{"formula": "crystalline W3HfC4 on a-HfO2, with 4.5 interfacial O atoms per nm²", "xc": "DFT (r2SCAN)", "remark": "a learned potential made the glass; this method failed its lab check", "effective work function [eV]": 4.062}
{"formula": "Ba1 Tl4", "sg": "C2/m", "xc": "DFT (r2SCAN)", "elastic constant (C44) [GPa]": 14.9, "elastic constant (C55) [GPa]": 11.5, "elastic constant (C66) [GPa]": 9.9, "elastic constant (C15) [GPa]": 1.2, "elastic constant (C25) [GPa]": 1.6, "elastic constant (C35) [GPa]": -3.9}
{"formula": "In1 Mg1 Rh1 Zr1", "sg": "F-43m", "xc": "r²SCAN+rVV10", "calculated band gap [eV]": 0.58}
{"formula": "La2 Mg1 Ni1 O6", "sg": "R-3", "case": "oxygen-site nitrogen, growth conditions most conducive to defect formation", "xc": "r²SCAN with HSE06 band edges", "formation energy with Fermi level at valence band top (charge +2) [eV]": 1.89, "formation energy with Fermi level at valence band top (charge +1) [eV]": 3.17, "formation energy with Fermi level at valence band top (charge 0) [eV]": 4.45, "formation energy with Fermi level at valence band top (charge -1) [eV]": 6.38}
{"formula": "S1 Se2", "sg": "C2", "xc": "rVV10", "remark": "doubtful: it relaxed to a cell whose proportions differ from the given one's by over 8%; without LO-TO splitting", "highest zone-center phonon [cm-1]": 286}
{"formula": "In1 Nb1 Ni1 S3", "sg": "Cmcm", "xc": "DFT (r2SCAN)", "bulk modulus [GPa]": 47}
{"formula": "Cu2 Ga1 In1 Te4", "sg": "Pmm2", "xc": "B1WC", "calculated band gap [eV]": 0.79, "observed": "Cu2 Ga1 In1 Te4 (alloy, I-42d): band gap 1.27 eV (film, optical absorption)"}
{"formula": "potassium metaplumbate (K2PbO3)", "sg": "Pnma", "xc": "DFT (r2SCAN)", "hole mass (along a) [m_e]": 4.7, "hole mass (along b) [m_e]": 37, "hole mass (along c) [m_e]": 46}
{"formula": "Ge3 Y5", "sg": "P63/mcm", "xc": "DFT (r2SCAN)", "formation energy [eV/atom]": -0.93, "observed": "formation enthalpy -718.4 kJ/mol (298.15 K)"}
{"formula": "Ag3 Au12 Cr1", "sg": "P4/mmm", "xc": "DFT (r2SCAN)", "volume [Å³/atom]": 17.3}
{"formula": "Ba2Mg12Al7", "sg": "P-3", "xc": "DFT (r2SCAN)", "plasma frequency [eV]": 3.27, "rms Fermi velocity [×10⁵ m/s]": 4.62, "resistivity times mean free path [×10⁻¹⁶ Ω m²]": 23.0, "lowest plasma frequency [eV]": 2.82, "highest plasma frequency [eV]": 4.02, "resistivity times mean free path along best axis [×10⁻¹⁶ Ω m²]": 16.0}
{"formula": "C8H15NO2", "sg": "P-1", "xc": "r²SCAN+rVV10", "elastic constant (C24) [GPa]": 2.1, "elastic constant (C25) [GPa]": 0.5, "elastic constant (C26) [GPa]": -1.2, "elastic constant (C34) [GPa]": 2.3, "elastic constant (C35) [GPa]": 2.9, "elastic constant (C36) [GPa]": -0.7}